Computed values

With DFT-r2SCAN, we obtain for orthorhombic BeFeMn2 (#44) a ΔEf of 0.0 eV/atom.

Calculations on Al2O3 (100) (β-gallia type) covered by Sn (100) with r2SCAN+rVV10 (remark: this method failed a lab check: a work of adhesion's change between two substrates) yield a work of separation of 0.35 J m⁻² and a work of adhesion (capped at twice the metal surface energy) of 0.35 J m⁻². In the lab, Sn on Al2O3 shows a work of adhesion of 0.204 J/m² (liquid metal, at metal's melting point).

With DFT-r2SCAN, we obtain for a (10-10)-oriented hexagonal O11SrV6 surface (#194) (top layer Sr (out of SrVO4), then O) a work function φ of 3.5 eV.

With r2SCAN with HSE06 band edges, we obtain for interstitial oxygen in monoclinic AgInO8W2 (#13) (at the allowed chemical potentials that minimize its formation energy) (remark: further charges may be stable) a defect formation energy at the valence band maximum (q = +2) of 1.36 eV, a defect formation energy at the valence band maximum (q = +1) of 2.04 eV, a defect formation energy at the valence band maximum (q = 0) of 2.59 eV, a defect formation energy at the valence band maximum (q = -1) of 4.67 eV and a defect formation energy at the valence band maximum (q = -2) of 6.67 eV.

With DFT-r2SCAN, we obtain for monoclinic Al3Ga3N5P (#6) a unit-cell parameter a of 5.623 angstrom, a unit-cell parameter b of 3.257 angstrom and a unit-cell edge length c of 8.005 angstrom.

With DFT-r2SCAN, we obtain for 6H-CSi (#186) (+2.4% biaxial strain parallel to (0001)) a softest optical mode frequency at q = 0 (negative if unstable) of 146.8 cm^-1, an orientation-averaged phonon thermal conductivity at 300 K of 243.2 W/(m·K), an in-plane (⊥ c) lattice thermal conductivity at 300 K of 271.2 W/(m·K), a κL along the c axis at 300 K of 186.9 W/(m·K) and a Tr(κL)/3 at 300 K with zero isotopic mass variance of 267.6 W/(m·K). In the lab, unstrained CSi (6H, P63mc) shows a thermal conductivity of 4.9 W/(cm K), or 490 W/(m K) (300 K), a thermal conductivity of 490 W/(m K) (single crystal, in the basal plane, 300 K, high purity) and a thermal conductivity of 273 W/(m K) (single crystal, along c, 300 K, semi-insulating).

With DFT-r2SCAN, we obtain for tetragonal InTi3 (#139) a theoretical density of 5.88 g/cm^3.

With DFT-r2SCAN, we obtain for orthorhombic Hf3In2Ti3 (#71) a distance between the nearest hafnium and titanium atoms of 3.01 angstrom and a shortest In–In bond length of 3.01 angstrom.

With r2SCAN+rVV10, we obtain for the (11-20) surface of RbK3Na2As2 (P3m1) (8.0 Å film) a specific surface energy of 0.4 J m⁻².

With DFT-r2SCAN, we obtain for tetragonal AuBa2GaRh (#129) a stiffness matrix element C11 of 78.5 GPa, a stiffness matrix element C12 of 35.5 GPa, a stiffness matrix element C13 of 14.9 GPa, a stiffness matrix element C33 of 28.4 GPa, a stiffness matrix element C44 of 8.9 GPa and a stiffness matrix element C66 of 33.7 GPa.

Calculations on monoclinic Br2CeSe2 (#12) with r2SCAN+rVV10 shifted to the HSE06 gap yield a long-wavelength refractive index of 2.48, an ion-clamped dielectric constant of 6.15, a refractive index at 589 nm of 2.76, a birefringence Δn at long wavelengths of 0.181, a 589 nm birefringence of 0.155 and a photon energy at which the direct absorption coefficient reaches 1 μm⁻¹ of 1.57 eV.

Calculations on monoclinic C2H4O2N2 (#14) with r2SCAN+rVV10 yield a mean onsite force constant of the carbon atoms of 929 N/m, a mean onsite force constant of the hydrogen atoms of 223 N/m, a mean onsite force constant of the oxygen atoms of 436 N/m and a mean onsite force constant of the nitrogen atoms of 832 N/m.

Calculations on a (120)-oriented monoclinic MoNaO5Sb surface (#14) (top layer O, then O, Mo, Na, O, O and SbO, from the bulk band edges) with DFT-r2SCAN yield a surface electron affinity χ of 3.7 eV.

With r2SCAN+SOC, we obtain for tetragonal Ga2MnNiRh4 (#123) a Ni orbital moment for magnetization along the c axis of 0.083 μ_B and a mL(Ni) with spins along the a direction of 0.085 μ_B.

With r2SCAN+SOC, we obtain for K2P2S6 (Immm) an intrinsic electrical conductivity divided by the relaxation time at 900 K of 9.6e-05 ×10¹⁸ per Ω m s.

Calculations on BaSiF6 (R-3) with DFT-PBEsol yield a mean atomic volume of 14 Å³/atom. Measurements on BaSiF6 (R-3m) find a volume of 13.08 Å³/atom (diffraction).

Calculations on a bilayer with BiI3 on top of HfNBr with HSE06 with r2SCAN's spin-orbit shift yield a computed bandgap of HfNBr of 2.97 eV and a computed bandgap of BiI3 of 2.16 eV.

With DFT-HSE06, we obtain for monoclinic Cl6KNb (#15) a computed E_gap of 3.2 eV.

Calculations on orthorhombic InPtSi (#62) with DFT-r2SCAN yield a theoretical density of 10.48 g/cm^3, an average nearest-neighbor distance ⟨dNN⟩ of 2.588 angstrom, a unit-cell parameter a of 7.215 angstrom, a unit-cell parameter b of 4.580 angstrom, a unit-cell edge length c of 6.480 angstrom and an average distance from the In site to its 16 nearest neighbors of 3.226 angstrom.

Calculations on tetragonal Ca3MgZn4 (#123) with DFT-r2SCAN yield an average Bader volume per Ca atom of 15.2 Å3, an average Bader volume per Mg atom of 7.7 Å3 and an average Bader volume per Zn atom of 31.8 Å3.

Calculations on the (0001) surface of Gd2Tl (P63/mmc) (ending in half a plane of Gd over GdTl) with DFT-r2SCAN yield a change in distance of the outermost Gd atoms from the slab midplane on relaxation of -0.18 angstrom.

Calculations on monoclinic Cl6InRbZn2 (#15) with r2SCAN+rVV10 yield an abs(CQ) for Zn of 12.4 MHz, a highest zero-field quadrupole resonance frequency of the Zn nuclei of 3.60 MHz, a Vzz(In) of -6.12 ×10²¹ V/m², a (Vxx − Vyy)/Vzz at the In site of 0.48, an abs(CQ) for In of 114 MHz and a highest zero-field quadrupole resonance frequency of the In nuclei of 18.7 MHz.

Calculations on RbTc4O8 (I4/m) with DFT-r2SCAN yield a shear modulus μ of 43 GPa and a Young's modulus of 115 GPa.

With r2SCAN with HSE06 band edges, we obtain for Si on Ga's site in InGa3O6 (P-1) (site 2i at 0.11 0.17 0.71, in the growth that favours it most) (remark: further charges may be stable) a defect formation energy at the valence band maximum (q = +1) of -3.03 eV and a defect formation energy at the valence band maximum (q = 0) of 0.70 eV.

With DFT-r2SCAN, we obtain for monoclinic N2Nd4Se3 (#15) (at T = 300 K) a median mean free path of heat-carrying phonons of 18 nm, a median vg (heat carriers) of 2.2 km/s and a median lifetime of heat-carrying phonons of 8.1 ps.

Calculations on monoclinic Cl4ScTl (#13) with r2SCAN+rVV10 yield a hole effective mass along a direction 2° from [101] of 0.71 m_e, a mh* along b of 1.2 m_e and a hole effective mass along a direction 4° from [10−1] of 7.8 m_e.

With DFT-r2SCAN, we obtain for a (021)-oriented orthorhombic B6Hf5 surface (#65) (top layer half a plane of Hf, then Hf, Hf and B) a change in distance of the outermost Hf atoms from the slab midplane on relaxation of -0.17 angstrom.

Calculations on Y3Ga8Al3 (Immm) with DFT-r2SCAN yield a 3p-projected electron count per Al site in the occupied bands of 2.0 and an EF-referenced center of mass of the occupied Al 3p partial DOS of -4.38 eV.

With r2SCAN+U, we obtain for monoclinic Ge2MoO6 (#15) a theoretical density of 4.70 g/cm^3 and an energy relative to the most stable decomposition products of 109 meV/atom.

With r2SCAN+rVV10, we obtain for orthorhombic AsSbSe3 (#62) a shear modulus μ of 12 GPa and a Young's modulus of 31 GPa.

With r2SCAN+rVV10, we obtain for orthorhombic Br5Cs2In (#62) a computed E_gap of 2.4 eV.

With DFT-r2SCAN, we obtain for tetragonal Al2MgSc3 (#123) a reflectance (λ = 450 nm) of 55 %, a reflectance (λ = 550 nm) of 62 %, a reflectance (λ = 633 nm) of 60 % and a reflectance (λ = 650 nm) of 60 %.